Computed values

LaLi3Sb2 [P-3m1, trigonal] was studied in r2SCAN, where its volume equals 23.2 Å³/atom.
Zn2Rh4TiHf [P4/mmm, tetragonal] was studied in r2SCAN, where its volume equals 14.4 Å³/atom.
RuRbSe2 [C2/c, monoclinic] (under 1.5 GPa) was studied in r2SCAN, where its volume equals 27.1 Å³/atom.
Within r²SCAN+rVV10, GaCuP [Pmm2, orthorhombic] (non-spin-polarized) is found to have a volume of 17.1 Å³/atom.
Within r2SCAN, Zn4Rh4Ba3 [I-43m, cubic] is found to have a volume of 22.2 Å³/atom.
Al2Ba2O5 [P4/mmm, tetragonal] (under 10 GPa) was studied in PBEsol, where its volume equals 12.5 Å³/atom.
InAgLiCl3 [Imm2, orthorhombic] was studied in r2SCAN, where its volume equals 24.1 Å³/atom.
Ca2PtPd [Fm-3m] was studied in PET-OMAD-S (machine-learned potential), where its volume equals 20.4 Å³/atom.
c-boron phosphide (under biaxial strain of -3.6% in the (111) plane) was studied in SOGGA, where its volume equals 10.8 Å³/atom. In the lab, unstrained BP (F-43m) shows a volume of 11.68 Å³/atom (diffraction).
Within r2SCAN, KSbB2O6 [Cc, monoclinic] is found to have a volume of 12.3 Å³/atom. When it is measured, the volume is 12.15 Å³/atom (293 K, diffraction).
Within PBEsol, Mn2Ga2Si [P-3m1] (-2% biaxial strain in the (0001) plane) is found to have a volume of 13.3 Å³/atom.
Within PBEsol, AlZnCu2Sc4 [R-3m, rhombohedral] is found to have a volume of 17.6 Å³/atom.
VNb3O10 [P1, triclinic] was studied in HSE03, where its volume equals 21.2 Å³/atom.
Within r2SCAN, BiZnTi6 [P-6m2, hexagonal] is found to have a volume of 17.6 Å³/atom.
Within r2SCAN, Ru3Sc3As2P [P-62m, hexagonal] is found to have a volume of 15.7 Å³/atom.
TiBa2GeO6 [P4/mmm, tetragonal] was studied in MS1, where its volume equals 12.5 Å³/atom.